Sb8Te9 [R-3m] was studied in rev-vdW-DF2, where its volume equals 32.5 Å³/atom. Measurements on it find a volume of 31.85 Å³/atom (293 K, diffraction).